Q: What does DFT-r2SCAN give for Sr2YCu3O6 (space group P4/mmm, no. 123)?
A: The net magnetization is 0.00 μB per atom.

Q: What does r2SCAN shifted to the HSE06 gap give for Ca2SeF2 (space group I4/mmm, no. 139)?
A: The refractive index at 589 nm (E ⊥ c) is 2.12 and the real part of the refractive index for E ∥ c at 589 nm is 1.95.

Task: estimate the DFT-r2SCAN result for Ag2InAlO4 (space group P-3m1) (at 300 K).
Answer: cutoff frequency for 50% of the phonon heat transport in 100 nm grains 120 1/cm and cutoff frequency for 90% of the phonon heat transport in 100 nm grains 255 1/cm

Task: estimate the vdW-DF result for Sr4Ca2SnGeTe8 (space group C2/m) (remark: doubtful: it includes the strain energy of another functional's geometry).
Answer: E_form -1.44 eV atom⁻¹

Q: What does RS-DDH give for C6H10Se6 (space group C2, no. 5) (at 6 GPa)?
A: The theoretical energy gap is 1.73 eV.

Q: What does DFT-HSE06 give for Gd3ScN (space group Pm-3m, no. 221)?
A: The E_form is -0.54 eV atom⁻¹.

Q: What does PBEsol+DMFT give for Ir7Co (space group I4/mmm, no. 139)?
A: The theoretical energy gap is 0.00 eV.

Q: What does DFT-r2SCAN give for Na3SiO3(OH)·H2O (space group P21/c)?
A: The m* of holes at 5° from the normal to (001) is 21 m0 and the m_h* along b is 22 m0.

Task: estimate the r2SCAN with HSE06 band edges result for Mn replacing Sn (Mn(Sn)) in Sn2O(CN2) (space group Pccn, no. 56).
Answer: E_ZPL (hole capture, initial charge -1) 1.72 eV, structural relaxation energy after a defect of charge -1 captures a hole 0.97 eV, ⟨ħω⟩ (h⁺ capture, initial q = -1) 39 meV, classical barrier ΔE_b for non-radiative hole capture in the -1 charge state 0.15 eV, vertical emission energy for radiative hole capture by the -1 state 0.75 eV and luminescence band width at 300 K for capture of a hole by the defect with charge -1 0.57 eV

Task: estimate the DFT-r2SCAN result for BaHfF6 (space group Cmme).
Answer: dω/dP of the highest-frequency phonon 5.0 cm-1/GPa, −d ln ω_max/d ln V 0.57 and elastic bulk modulus 63 GPa

Task: estimate the r2SCAN+U+rVV10 result for K3Mn2SnCl9 (space group P-3m1, no. 164).
Answer: Mn-site V_zz 0.193 ×10²¹ V/m², Mn quadrupolar asymmetry parameter η_Q 0.00, absolute value of eQV_zz/h at the manganese nucleus 1.54 MHz, highest nuclear quadrupole resonance frequency of manganese 0.462 MHz, Sn-site V_zz -2.27 ×10²¹ V/m² and Sn quadrupolar asymmetry parameter η_Q 0.00

Q: What does r2SCAN with HSE06 band edges give for a Ge self-interstitial (Ge(i)) in Sr5Ge2N6 (space group C2/c, no. 15) (in equilibrium with the phases into which the crystal would decompose) (remark: further charges may be stable)?
A: The formation energy (charge +3, Fermi level at VBM) is 0.04 eV, the formation energy (charge +1, Fermi level at VBM) is 2.63 eV, the formation energy (charge 0, Fermi level at VBM) is 4.30 eV and the formation energy (charge -1, Fermi level at VBM) is 6.24 eV.

Task: estimate the r2SCAN+rVV10 result for La6Pt2Se3S (space group C2/m, no. 12).
Answer: absorption cross section per unit volume of a small sphere in water from 400 to 700 nm 13 μm²/μm³ and absorption cross section per unit volume of a small sphere in water from 700 to 1350 nm 16 μm²/μm³

Task: estimate the DFT-PBEsol result for K2AuBr4 (space group P4/mmm, no. 123).
Answer: D(E) averaged from about 0.4 eV below to about 0.4 eV above E_F 0.294 states/eV per atom

Q: What does DFT-PBEsol give for Li2IrSi3 (space group P63/mmc, no. 194)?
A: The D(E) averaged from about 0.4 eV below to about 0.4 eV above E_F is 0.296 states/eV per atom, the G_VRH is 72.31 GPa, the E_VRH is 180.9 GPa, the single-crystal elastic constant C11 is 199.8 GPa, the single-crystal elastic constant C12 is 71.60 GPa and the single-crystal elastic constant C13 is 64.27 GPa.

Q: What does DFT-r2SCAN give for Pd5Se4 (space group P21/c, no. 14)?
A: The elastic tensor component C44 is 34.7 GPa, the elastic tensor component C55 is 23.1 GPa, the elastic tensor component C66 is 60.3 GPa, the elastic tensor component C15 is 4.1 GPa, the elastic tensor component C25 is 2.9 GPa and the elastic tensor component C35 is 0.5 GPa.

Task: estimate the DFT-r2SCAN result for Y4Ge7 (space group C2221, no. 20).
Answer: modulus of rigidity 44.8 GPa, E 113 GPa, Poisson's coefficient ν 0.26, theoretical density 6.11 g/cm^3, bulk modulus (K) 78.6 GPa and elastic anisotropy index Aᵁ 0.05

Q: What does r2SCAN+rVV10 give for HfZrSeS5 (space group Pm, no. 6)?
A: The modulus of rigidity is 24 GPa and the E is 60 GPa.

Task: estimate the DFT-r2SCAN result for 8-MnP4.
Answer: elastic tensor component C46 11.7 GPa

Task: estimate the r2SCAN+U result for CuCrF5 (space group C2/m, no. 12).
Answer: minimum copper–fluorine bond distance d_min 1.86 angstrom and minimum chromium–fluorine bond distance d_min 1.90 angstrom

Q: What does DFT-r2SCAN give for SnO2 (space group I4/m, no. 87)?
A: The modulus of rigidity is 36.4 GPa, the E is 98.2 GPa, the Poisson's coefficient ν is 0.35, the theoretical density is 5.53 g/cm^3, the bulk modulus (K) is 105 GPa and the elastic anisotropy index Aᵁ is 7.1.
As measured, SnO2 (P42/mnm) has a shear modulus of 101.7 GPa, a Young's modulus of 236 GPa (298 K) and a Poisson's ratio of 0.29 (single crystal, Voigt-Reuss-Hill average of ultrasonic elastic constants). As measured, SnO2 (cassiterite, tetragonal, P42/mnm) has a density of 6.992 g/cm³ (X-ray). As measured, SnO2 (rutile, P42/mnm) has a bulk modulus of 218 GPa (K' fixed at 7).

Q: What does r2SCAN+U give for FeScF6 (space group R-3, no. 148)?
A: The F-site V_zz is 8.54 ×10²¹ V/m² and the F quadrupolar asymmetry parameter η_Q is 0.11.

Task: estimate the DFT-HSE06 result for Mg replacing Pr (Mg(Pr)) in PrHo3S6 (space group P21/m, no. 11) (remark: 4f levels left out).
Answer: (+1/-1) charge transition level above the VBM 0.56 eV and (+1/-1) charge transition level below the CBM 1.23 eV

Task: estimate the r2SCAN+rVV10 result for orthorhombic SrSn (010) on orthorhombic Ni2Si (101).
Answer: work of separation 1.63 J m-2, shortest film–substrate distance 2.65 angstrom and work function of SrSn minus that of Ni2Si -2.75 eV

Task: estimate the r2SCAN+rVV10 result for NaW2O4I4Cl (space group Cc).
Answer: cell volume per atom 24.8 Å³ per atom

Q: What does DFT-r2SCAN give for the (100) facet of Th2Tl3 (space group P4/m, no. 83)?
A: The surface energy σ is 0.93 J m-2.

Q: What does r2SCAN+rVV10 give for (NO2)SbF6 (space group Cmmm, no. 65)?
A: The Sb-site V_zz is -3.39 ×10²¹ V/m², the Sb quadrupolar asymmetry parameter η_Q is 0.69, the absolute value of eQV_zz/h at the antimony nucleus is 44.5 MHz, the highest nuclear quadrupole resonance frequency of antimony is 12.4 MHz, the N-site V_zz is 0.39 ×10²¹ V/m² and the N quadrupolar asymmetry parameter η_Q is 0.81.

Task: estimate the DFT-r2SCAN result for V12IrSi3 (space group Pmmm, no. 47).
Answer: plasma frequency ω_p 2.30 eV, root-mean-square Fermi velocity 1.65 ×10⁵ m/s, λ × ρ_0 17.2 ×10⁻¹⁶ Ω m², smallest intraband plasma frequency 2.27 eV, maximum plasma frequency 2.34 eV and ρλ along the most favorable axis 15.8 ×10⁻¹⁶ Ω m²

Task: estimate the DFT-r2SCAN result for ScHf2InC (space group P4/mmm, no. 123).
Answer: Re ε_r at 633 nm wavelength 18 and ε_2 at 633 nm 14

Task: estimate the DFT-r2SCAN result for Hg6Ta3Pd2S6 (space group P321, no. 150).
Answer: net magnetization 0.00 μB per atom

Q: What does DFT-r2SCAN give for BaCa2MgIn4 (space group R-3m, no. 166)?
A: The absorption cross section per unit volume of a small sphere in water from 400 to 700 nm is 24 μm²/μm³ and the absorption cross section per unit volume of a small sphere in water from 700 to 1350 nm is 3.8 μm²/μm³.

Task: estimate the r2SCAN+rVV10 result for Fm-3m Au(111) on P3121 GaPO4(0001).
Answer: shortest film–substrate distance 2.30 angstrom